crystal, space group, case, theory, result, observed
W2CoIr4Ga intermetallic, P4/mmm, -, r2SCAN meta-GGA, density 18.45 g/cc; cohesive energy of the solid 6.78 eV per atom; density of states at the Fermi energy 0.41 per eV per atom, -
BaPtBi, P-6m2, -, DFT (PBEsol), density 9.92 g/cc; density of states at the Fermi energy 0.68 per eV per atom, -
ScSn3Cl9 (scandium tin chloride), R-3, -, r2SCAN+rVV10, minimum optical phonon frequency at q = 0 30 1/cm; highest zone-centre phonon wavenumber with the longitudinal-optical (LO) correction 341 1/cm; smallest eigenvalue of the total (electronic + ionic) static dielectric tensor 8.06, -
zinc-blende copper(I) chloride, F-43m, -, DFT (PBEsol), mh* (harmonic average over directions) 0.696 m0; G_VRH 10.16 GPa; isotropic Young's modulus in the Voigt–Reuss–Hill (VRH) scheme 28.92 GPa; single-crystal elastic constant C11 70.19 GPa; single-crystal elastic constant C12 58.86 GPa; single-crystal elastic constant C44 15.01 GPa, "hole mass = 2 m_e (experimental value from a literature table), shear modulus = 8.78 GPa (zincblende, Hill average from single-crystal stiffnesses, ultrasonic pulse), Young's modulus = 24.8 GPa, C11 = 45.4 GPa (sphalerite), C12 = 36.2 GPa (sphalerite, 300 K), C44 = 13.6 GPa (cubic, single crystal, 298 K)"
BeAl2SnAs4, I-4, -, HSE06 hybrid DFT, calculated bandgap energy 1.56 eV, -
B2 MgAg, Pm-3m, -, DFT (PBE), average volume per atom 18.5 Å3/atom, volume = 18.16 Å³/atom (diffraction)
VWSi4 (vanadium tungsten silicide), Cmmm, -, DFT-LDA, density of states within about 0.2 eV of the Fermi energy 0.326 states/eV per atom, -
NiMn2OsO6 (nickel manganese osmium oxide), P1, -, r2SCAN+U, ΔHf -1.57 eV per atom, -
ThTe3, P21/m, "sheet, 1 layer", rVV10, cleaving energy 0.36 J/m^2, -
Na2S (sodium sulfide), I41/acd, -, r2SCAN meta-GGA, density 1.98 g/cc; cohesive energy of the solid 2.89 eV per atom, "Na2S (Fm-3m): cohesive energy = 2.94 eV per atom (heats of formation); Na2S (cubic, Fm-3m): density = 1.856 g/cm³ (287 K)"
α-germanium telluride, -, +1% biaxial strain in the (0001) plane, r2SCAN meta-GGA, a-axis lattice constant 4.229 Å; length of lattice vector c 10.91 Å; density 5.900 g/cc; nearest-neighbor distance averaged over all atoms 2.829 Å; minimum first-shell distance around Ge 2.829 Å; distance from Ge to its farthest first-shell neighbor 3.293 Å, "unstrained GeTe (R3m): density = 6.14 g/cm³; unstrained GeTe (rhombohedral, R3m): a = 4.17, c = 10.66 Å"
InGaTe2 (indium gallium telluride), Cm, -, DD-r2SCANH with spin-orbit coupling, calculated bandgap energy 1.34 eV, -
InAlP2, P3m1, -, DFT (PBEsol), density 3.709 g/cc; nearest-neighbor distance averaged over all atoms 2.412 Å; a-axis lattice constant 3.999 Å; length of lattice vector c 6.586 Å; average In-site bond length (4 nearest neighbors) 2.511 Å, -
Mg2ZnN2 (magnesium zinc nitride), P-3m1, -, r2SCAN meta-GGA, density 4.20 g/cc; cohesive energy of the solid 3.30 eV per atom, -
KHS (potassium hydrosulfide), P21/m, -, rev-vdW-DF2, net magnetic moment μ 0.00 Bohr magnetons per atom, -
CaMg2Sb2 (calcium magnesium antimonide), P-3m1, at 1 GPa, DFT (PBEsol), mh* (harmonic average over directions) 0.207 m0, -
NaBe2F5 (sodium beryllium fluoride), C2, -, r2SCAN+rVV10, "lowest optic-mode frequency ω_opt,min 98 1/cm; highest zone-centre phonon wavenumber with the longitudinal-optical (LO) correction 1075 1/cm; total bandwidth of hyperbolic dispersion 450 1/cm; ω_min of the polar optical modes 105 1/cm", -
bcc sodium, -, -, DFT (PBE), single-crystal elastic constant C44 6.05 GPa; Poisson's ratio (Voigt–Reuss–Hill average) 0.344, "C44 = 4.19 GPa (single crystal, 299 K, adiabatic), Poisson's ratio = 0.342 (bcc)"
Rb4Li2Y3H11 (rubidium lithium yttrium hydride), I4mm, -, DFT (PBE), net magnetic moment μ 0.00 Bohr magnetons per atom, -
ZrRuTe (zirconium ruthenium telluride), F-43m, -, r2SCAN+rVV10, "electron effective mass for density of states calculations 0.96 m0; minimum directional electron effective mass 0.51 m0; m*e along the heaviest axis 0.51 m0; splitting between the lowest and next conduction bands at the conduction band minimum 0.93 eV; m*_DOS,h 3.09 m0; smallest principal effective mass of holes 0.75 m0", -
BaH2SiP4O14, P-1, -, HSE06 hybrid DFT, calculated minimum direct band gap 7.86 eV, -
Pb2SSe, P3m1, -, MACE-MPA-0 (machine-learned potential), average volume per atom 29.5 Å3/atom, -
Na3CaW4O7N5, P1, -, r2SCAN+rVV10, net magnetic moment μ 0.00 Bohr magnetons per atom, -
KTiF5 (potassium titanium fluoride), Imma, -, r2SCAN meta-GGA, calculated minimum direct band gap 5.07 eV, -